DFT results

CsZnSbCl6 (P312) by DD-r2SCANH -> computed band-gap energy 5.7 eV
NbIrIn (No. 189) by PBEsol -> computed band-gap energy 0.0 eV
KNaSrHgSbAs (No. 26) by r2SCAN+rVV10 -> computed band-gap energy 0.4 eV
ordered AlAs0.5Sb0.5 (No. 160) by HSE06 -> computed band-gap energy 1.1 eV
LaCo2B2 (No. 70) by HSE12s -> computed band-gap energy 0.0 eV [expt.: LaCo2B2 (I4/mmm): band gap 0 eV (metallic, no gap)]
CrAl (No. 221) by HSEsol (remark: not the ground state) -> computed band-gap energy 0.0 eV
Ta2WN3 (11-20) (No. 187), d_slab = 4.4 Å by r2SCAN+SOC -> computed band-gap energy 0.0 eV
NbNiPt (No. 47), SL with (m, n) = (1, 1) by HSE06 -> computed band-gap energy 0.0 eV